Calculated properties

Compound, Space group, System, Method, Volume [Å³ per atom], experiment
osbornite (TiN), -, +1% biaxial strain in the (110) plane, SevenNet-0 (machine-learned potential), 9.7, unstrained TiN (Fm-3m): volume = 9.51 Å³/atom (diffraction)
BiLuO3, "Cmc21, No. 36", -, r2SCANh, 14.7, -
AgPO3, P212121, -, r2SCAN+rVV10, 13.9, AgPO3 (P21/c): volume = 13.11 Å³/atom (diffraction)
WSr3O6, "P21/c, No. 14", -, r²SCAN, 14.8, -
Mo3Mn3B8, Pmm2, -, r²SCAN, 8.9, -
Be2MgCl6, "C2/c, No. 15", -, r2SCAN+rVV10, 20.3, -
Ta2Si, I4/mcm, -, r²SCAN, 16.0, -
HgIrAc2, "R3m, No. 160", -, r²SCAN, 32.7, -